Computed values

We ran r2SCAN on K3WAsSe3 (Pnma) and found that its V/N is 32.3 Å^3/atom.
We ran HSE06 on GdI2Cl (C2/m) and found that its theoretical bandgap is 3.75 eV.
When Ba3CaBi2O9 (P-3m1) is calculated with HSE06 with spin–orbit coupling, the n_i(900 K) is 3e+16 cm⁻³.
When MnNi2Ge3 (Cmmm) is calculated with r2SCAN, the formation energy per atom is -0.13 eV per atom.
When Ni4Al3Ge(10-11) (R3) (NiAl termination above NiAl and NiAl and, on the other side, NiGe termination above NiAl) is calculated with r2SCAN, the average surface energy is 1.71 J/m^2 and the tensile surface stress averaged over both faces and all in-plane directions is 2.2 N/m.
We ran r²SCAN+rVV10 on Cs2Ag2US4 (C2/m) and found that its energy above the hull (EAH) is 0.0 meV atom⁻¹, its cohesive energy E_c is 4.17 eV per atom, its mass density is 5.83 g/cm^3 and its formation energy per atom including spin-orbit coupling is -1.249 eV per atom.
We ran PBEsol on InGa3As2Bi2 (Amm2) and found that its formation energy per atom is -0.05 eV per atom.
We ran r2SCAN on CaBiF5 (C2/c) and found that its abs(C_Q) for Bi is 257 MHz and its max. NQR freq. (Bi) is 42.2 MHz.
We ran r2SCAN on Ag3In5 (P6_3/mcm) and found that its 400–700 nm absorption cross section per volume of a sphere in water in the small-particle limit is 6.3 μm²/μm³ and its 700–1350 nm absorption cross section per volume of a sphere in water in the small-particle limit is 1.4 μm²/μm³.
When A-type Y2O3 (P-3m1) (-2.4% [1-100] uniaxial strain) is calculated with r2SCAN, the V/N is 13.5 Å^3/atom. Experiment gives unstrained Y2O3 (Ia-3) a volume of 14.87 Å³/atom (diffraction).
We ran r2SCAN on La2Pt4AgP3 (P-4m2) and found that its Ag 4d PDOS per atom integrated over occupied states is 9.8, its E_F-referenced center of mass of the occupied Ag 4d partial DOS is -5.20 eV, its P 3p PDOS per atom integrated over occupied states is 3.6 and its E_F-referenced center of mass of the occupied P 3p partial DOS is -4.65 eV.
When CsEu(NH2)3 (C2/c) is calculated with HSE06, the theoretical smallest valence-to-conduction band separation at the same k-point is 0.53 eV.
We ran r²SCAN+U on BaAgCoF6 (P1) and found that its electron DOS mass m_de is 21 m0, its CB effective density of states at room temperature is 2.4e+21 cm⁻³, its energy difference from the first conduction band to the next with the same spin is 0.07 eV, its hole effective mass is 7.1 m0, its effective hole mass for density of states calculations is 20 m0 and its effective density of states in the valence band at room temperature is 2.3e+21 cm⁻³.
When ScB12C2 (Imma) is calculated with r2SCAN, the formation energy per atom is -0.26 eV per atom.
We ran r2SCAN on Sc8P3Te4Se (R-3m) (remark: metallic, and in good metals electrons carry most of the heat) and found that its Pugh ratio (K/G) is 1.49, its longitudinal wave speed c_L is 5.61 km/s, its S-wave velocity V_S is 3.33 km/s, its average sound speed v_avg is 3.69 km/s, its Θ_D is 391 K and its glass limit of κ_lat is 0.87 W m-1 K-1.
We ran PBEsol on InGaAl5P7 (R3m) and found that its formation energy per atom is -0.49 eV per atom.
When La2Pd8As (Amm2) is calculated with r2SCAN, the ε′(633 nm) is -2.7 and the imaginary dielectric function ε_2(633 nm) is 25.
When Hf3C2Si (P6_3/mmc) is calculated with PBEsol, the near-Fermi-level density of states (DOS, window half-width ≈ 0.4 eV) is 0.258 states/eV per atom.
We ran r2SCAN on HfTi2Ni4As4 (Pm) and found that its compression modulus is 152 GPa.
When η-TiNi3 (T = 600 K) is calculated with r2SCAN (remark: metallic, and in good metals electrons carry most of the heat; by r2SCAN, their part is 31 W/(m K) at 300 K; the lattice part leaves out scattering by electrons, so may be too high), the lattice contribution to the thermal conductivity parallel to a is 8.3 W m-1 K-1, the LTC along the b-axis is 8.3 W m-1 K-1 and the lattice thermal conductivity along [001] is 8.1 W m-1 K-1.
We ran PBEsol on Sc2P (P4/nmm) and found that its near-Fermi-level density of states (DOS, window half-width ≈ 0.2 eV) is 0.743 states/eV per atom, its modulus of rigidity (Hill average) is 70.37 GPa, its Young's modulus (Voigt–Reuss–Hill average) is 171.3 GPa, its stiffness matrix element C11 is 174.0 GPa, its stiffness matrix element C12 is 55.69 GPa and its stiffness matrix element C13 is 53.19 GPa.
We ran r2SCAN on low-temperature LaIr2Si2 and found that its electronic density of states at the Fermi level N(E_F) is 0.31 per eV per atom.
When CaAu2Sn2 (P21/m) is calculated with r2SCAN (remark: without LO-TO splitting), the highest optical phonon frequency at Γ is 170 cm^-1.
When Mg4ZnSe5 (R3m) is calculated with r²SCAN+rVV10, the mean Bader charge on magnesium atoms is 1.65 e, the mean Bader charge on zinc atoms is 0.84 e and the mean Bader charge on selenium atoms is -1.49 e.
We ran r²SCAN with spin–orbit coupling on C17H13ClO2 (P2_1) and found that its spin-orbit-induced spin splitting in the valence band is 0.00 meV and its conduction-band spin splitting is 0.00 meV.
When Fe5Co3 (Im-3m) is calculated with r2SCAN, the compression modulus is 206 GPa.
We ran r2SCAN on MgPd15In4 (P4/mmm) and found that its absorptive part of the interband relative permittivity at 0.5 eV is 64, its absorptive part of the interband relative permittivity at 0.75 eV is 38, its absorptive part of the interband relative permittivity at 1 eV is 25, its absorptive part of the interband relative permittivity at 1.25 eV is 20, its absorptive part of the interband relative permittivity at 1.5 eV is 26 and its absorptive part of the interband relative permittivity at 2 eV is 26.
We ran r²SCAN+rVV10 on BaLa5Se6 (C2/m) and found that its absorptive part of the interband relative permittivity at 0.5 eV is 9.8, its absorptive part of the interband relative permittivity at 0.75 eV is 3.5, its absorptive part of the interband relative permittivity at 1 eV is 2.1, its absorptive part of the interband relative permittivity at 1.25 eV is 1.5, its absorptive part of the interband relative permittivity at 1.5 eV is 1.8 and its absorptive part of the interband relative permittivity at 2 eV is 3.2.
When CaScAu2Si2 (P-6m2) is calculated with r2SCAN, the EFG V_zz (Ca) is -0.02 ×10²¹ V/m², the EFG V_zz (Sc) is 0.48 ×10²¹ V/m², the asymmetry parameter of the electric field gradient at Sc is 0.00, the abs(C_Q) for Sc is 2.58 MHz, the max. NQR freq. (Sc) is 0.552 MHz and the EFG V_zz (Si) is 3.69 ×10²¹ V/m².
When interstitial S in Cd3SeS2 (Fdd2) is calculated with r²SCAN+rVV10 with HSE06 band edges, the (+/0) level relative to the valence band maximum is 0.42 eV and the (+/0) level's depth below the conduction band minimum is 1.47 eV.
When C8H6I4 (P-1) is calculated with rVV10, the lowest ω_opt(Γ) (< 0 if imaginary) is 28.14 cm^-1.
We ran r2SCAN on MoMnRuAl (F-43m) and found that its wavelength at the reflectance minimum is 520 nm and its dip reflectance is 52 %.